Calculated properties

r²SCAN run on NaLi2CuH4 (I-42m, #121) finished: hull distance = 27 meV per atom, atomization energy per atom = 2.47 eV atom⁻¹, theoretical density = 2.19 g cm⁻³
r²SCAN run on BaPdPtAl (R3m) finished: K0 = 65 GPa
r²SCAN run on Ti3Cr3O (Fd-3m, #227) finished: E_f = -0.78 eV atom⁻¹
r²SCAN+rVV10 run on amorphous Sb15Si15Se70 (remark: a learned potential made the glass) finished: average Sb Born effective charge Z* = 2.77 e, average Se Born effective charge Z* = -1.13 e, average Si Born effective charge Z* = 2.36 e
a hybrid's calculation of manganese's light (HSE06 ΔSCF on r²SCAN+U's structure, scaled to measurement) run on Zn13Sb2O16F4 (I-4, #82), ion: Mn2+ finished: emission energy Eem of Mn²⁺ = 2.29 eV
HSE run on AgI (silver monoiodide) (P6_3mc, #186) finished: computed minimum direct energy gap = 2.53 eV, computed fundamental gap including spin–orbit effects = 2.20 eV, computed SOC-corrected minimum direct gap = 2.20 eV; vs expt.: AgI (phase not stated): band gap = 2.8 eV (direct); AgI (wurtzite, P63mc): band gap = 2.8 eV (300 K)
SevenNet-0 (machine-learned potential) run on Sn2Ge3Si3 (R3m) (remark: without LO-TO splitting) finished: highest phonon wavenumber at q = 0 (without LO–TO splitting) = 402 cm^-1
r²SCAN+rVV10 run on TaRu2Te6 (C2/m, #12) finished: DOS at EF = 0.59 per eV per atom
HSE run on Ge (germanium), Sb(Ge)–Sn(Ge) center finished: binding energy of the complex (Sb(Ge)⁺ + Sn(Ge)⁰ -> (Sb(Ge)-Sn(Ge))⁺, > 0 is attractive) = 0.00 eV
PET-OMat-S+D3(BJ) (machine-learned potential) run on Mg4S2SeTe (Amm2, #38) finished: mean atomic volume = 25.5 A^3/atom
r²SCAN with HSE06 band edges run on HfZr3O8 (I-42m, #121), Al(Hf) defect finished: PL FWHM (300 K, electron capture, initial charge 0) = 0.81 eV
r²SCAN+rVV10 with HSE06 band edges run on CdAlSbS (R3m, #160), N(S) defect finished: acceptor ionization energy (0/-) = 0.05 eV, (0/-) charge transition level below the CBM = 0.99 eV